Calculated properties

With r²SCAN, we obtain for YMg11Zn (space group C2/m) a colour CIELAB (L*) of 91, a colour CIELAB (a*) of 0.00, a colour CIELAB (b*) of -1 and a colour CIELAB (C*) of 1.
Calculations on LiCoPdO4 (space group Imma) with r2SCAN+U shifted to the HSE06 gap yield an onset of direct absorption at 1 per μm of 2.88 eV, a calculated onset above band gap of 0.09 eV, an onset of direct absorption at 10 per μm of 3.18 eV, a direct absorption at 589 nm of 0.00 per μm and an efficiency of an ideal solar cell 0.5 μm thick by direct absorption of 5.9 %.
Calculations on Cu2MgMn3O8 (space group P4332) with PBEsol+U yield a strongest infrared line of 464 cm-1, a strongest infrared line's intensity of 1960 km/mol, a total infrared intensity of 9133 km/mol and a highest polar longitudinal frequency of 628 cm-1.
Calculations on chalcopyrite ZnSnN2 with r²SCAN yield an energy above hull of 8 meV/atom, a cohesive energy of 3.66 eV/atom, a density of 6.53 g/cm³ and a formation energy with spin-orbit coupling of -0.078 eV/atom.
With DD-r2SCANH, we obtain for Ag3CuS2 (space group I41/a) (ε_biax = +1.6% in the (001) plane, all other strains zero) a calculated band gap of 1.96 eV. Experimentally, Ag3CuS2 (I41/amd) has an optical gap of 1.05 eV (at room temperature, by diffuse reflectance, on a powder).
With r2SCAN with HSE06 band edges, we obtain for an O vacancy defect in Ag6W3O8(TeO3)4 (space group C2/c) (on the 8f position with (x, y, z) = (0.21, 0.06, 0.34)) (remark: further charges may be stable) a transition level above valence band (+2/0) of 1.59 eV and a transition level below conduction band (+2/0) of 2.29 eV.
Calculations on NiRh3Ge (space group Cmcm) with r²SCAN yield a mean Bader basin volume (Ni) of 10.0 Å³, a mean Bader basin volume (Rh) of 14.7 Å³ and a mean Bader basin volume (Ge) of 11.7 Å³.
With r²SCAN, we obtain for YIn8 (space group I4/mmm) an interband ε2 (3 eV) of 7.5 and an interband ε2 (5 eV) of 2.1.